{"formula": "Fe2Hf3In", "sg": "P4/mmm, #123", "case": "Hf_i^0, 24-atom cell", "xc": "MS-B86bl", "remark": "doubtful", "M_tot per cell [μ_B]": 0.001, "highest spin moment of any atom [μ_B]": 0.004}
{"formula": "Cu2MnGeTe4", "sg": "I-42m", "case": "(001) surface", "xc": "r2SCAN meta-GGA", "remark": "may be polar", "surface energy γ [J/m^2]": 0.77}
{"formula": "fcc platinum", "case": "diffusion of interstitial O", "xc": "r2SCAN meta-GGA", "E_mig for 3D diffusion [eV]": 1.68}
{"formula": "BiCaIn2Te4", "sg": "P2/m, #10", "xc": "r²SCAN+rVV10", "11 component of the elastic stiffness tensor in Voigt notation [GPa]": 68.0, "12 component of the elastic stiffness tensor in Voigt notation [GPa]": 21.1, "13 component of the elastic stiffness tensor in Voigt notation [GPa]": 32.6, "22 component of the elastic stiffness tensor in Voigt notation [GPa]": 69.1, "23 component of the elastic stiffness tensor in Voigt notation [GPa]": 31.6, "33 component of the elastic stiffness tensor in Voigt notation [GPa]": 63.8}
{"formula": "ordered CdTe0.2S0.8", "sg": "I-4m2, #119", "case": "Vac_S, site 4f at 0 0.5 0.64", "xc": "HSE06 hybrid DFT", "(0/2+) CTL above the VBM [eV]": 0.76, "(0/2+) CTL below the CBM [eV]": 0.62}
{"formula": "Fe2LuO4", "sg": "Pm, #6", "xc": "r²SCAN+U", "electron effective mass along the a axis [mₑ]": 1.6}
{"formula": "MgPb4S5", "sg": "R3m, #160", "xc": "rev-vdW-DF2", "remark": "doubtful: it includes the strain energy of another functional's geometry", "formation enthalpy [eV per atom]": -0.63}
{"formula": "Cu2GeNi", "sg": "P-3m1, #164", "xc": "r2SCAN meta-GGA", "remark": "the magnetic order is undecided", "largest site-resolved magnetic moment [μ_B]": 0.30, "spontaneous magnetization [T]": 0.07, "magnitude of the spin polarisation P at the Fermi energy [%]": 12, "energetic preference for ferromagnetism over the lowest-lying alternative ordering [meV per magnetic atom]": 0.0}
{"formula": "PtS2", "sg": "Pnma", "xc": "r2SCAN meta-GGA", "volume [A^3/atom]": 18.6, "experiment": "PtS2 (P-3m1): volume 18.26 Å³/atom (diffraction)"}
{"formula": "CaO9V4", "sg": "P4/n, #85", "xc": "r²SCAN+U", "principal EFG component V_zz at the Ca site [×10²¹ V/m²]": 1.85, "Ca quadrupolar asymmetry parameter η_Q": 0.00, "magnitude of e²qQ/h at the Ca site [MHz]": 1.83, "highest-frequency Ca NQR line [MHz]": 0.392, "principal EFG component V_zz at the V site [×10²¹ V/m²]": 6.92, "V quadrupolar asymmetry parameter η_Q": 0.57}
{"formula": "AgAl3Ba2In4", "sg": "P-4m2, #115", "xc": "HSE06 hybrid DFT", "formation enthalpy [eV per atom]": -0.35}
{"formula": "As2Ir2Sr", "sg": "I4/mmm, #139", "xc": "r2SCAN meta-GGA", "reflectance at 450 nm [%]": 37, "reflectance at 550 nm [%]": 39, "reflectance at 633 nm [%]": 45, "reflectance at 650 nm [%]": 45}